## NbWSi₄ (niobium tungsten silicide) in Cmmm
PET-OMat-S (machine-learned potential) results
E_f: -0.39 eV per atom

## Li7B2 in P-6m2
r2SCAN results
ρ: 0.78 g cm⁻³
crystal binding energy relative to isolated atoms: 2.68 eV per atom
DOS(EF): 0.34 per eV per atom

## LiNdO₂ (lithium neodymium oxide) in P3m1
r2SCAN results
ρ: 5.13 g cm⁻³

## Pd₅HgP (palladium mercury phosphide) in P4/mmm
PBEsol results
phonon-limited electrical resistivity at 300 K in the lowest-resistivity direction: 10.37 uOhm cm
ratio of the largest to the smallest principal resistivity: 1.03
phonon-limited electrical resistivity at 77 K from the Ziman formula: 1.82 uOhm cm
temperature coefficient of the phonon-limited resistivity at 300 K: 0.36 % per K
Drude scattering time τ at 300 K: 20.3 fs
DFT-PBEsol intraband plasma frequency: 4.80 eV

## MoZrSe₄ (molybdenum zirconium selenide) in P6̄m2, (0001)-plane biaxial strain: +2%
rev-vdW-DF2 results
lowest ω_opt(Γ) (< 0 if imaginary): 20.66 cm-1

## LiGaN (lithium gallium nitride) in P3̄m1
a calculation of effective masses (r2SCAN on HSE06's structure, without spin-orbit coupling) results
r2SCAN-calculated average mh*: 0.59 m_0
electron effective mass for density of states calculations: 0.93 m_0
smallest principal value of the conduction-band effective mass tensor: 0.37 m_0
maximum directional electron effective mass: 0.44 m_0
energy of the next band above the CBM at the same k-point, relative to the CBM: 3.44 eV
valence-band DOS effective mass: 2.46 m_0

## 2H-SiC in P63mc
r2SCAN+rVV10 results
average electron effective mass: 0.35 m_0
observed: SiC (α, P63mc): electron mass 0.6 m_e (averaged effective mass)

## HfWRuC (hafnium tungsten ruthenium carbide) in P6̄m2
PBEsol results
lowest ω_opt(Γ) (< 0 if imaginary): 47.62 cm-1

## BiEu₂O₄Cl in P4mm
r2SCAN+rVV10 results
E_f: -2.59 eV per atom

## AgCsF₃ perovskite in I4/mcm
PBE results
ρ: 5.20 g cm⁻³
E_hull (compound itself excluded from the hull): -37 meV per atom
crystal binding energy relative to isolated atoms: 3.21 eV per atom
DOS(EF): 0.22 per eV per atom

## B2 HgCa
PET-OMAD-S (machine-learned potential) results
remark: without LO-TO splitting
maximum zone-center phonon frequency (no LO-TO splitting): 130 cm-1

## Co5O8 in C2
r2SCAN+U results
maximum on-site magnetic moment: 2.46 μB
volume magnetization μ0M: 0.00 T
energy gain of the FM state over the most stable alternative spin configuration: -7 meV per magnetic atom

## MgCNi₃ in Pm3̄m, (001)-plane biaxial strain: -1.2%
revPBE results
DOS near EF (about ±0.2 eV): 0.905 states/eV per atom
E(ε) − E(0): 2.985 meV per atom
direction-averaged in-plane stress σip (positive for tension): -3.788 GPa

## B2 GaRu
r2SCAN results
λe-ph: 0.507
electronic mean free path ℓ at 300 K: 5.880 nm

## Pb in I41/amd
PBEsol results
V/N: 31.1 Å³/atom
observed: Pb (Fm-3m): volume 30.33 Å³/atom (diffraction)

## Li₂CaHfF₈ (lithium calcium hafnium fluoride) in I4̄
r2SCAN results
static dielectric constant ε0: 7.6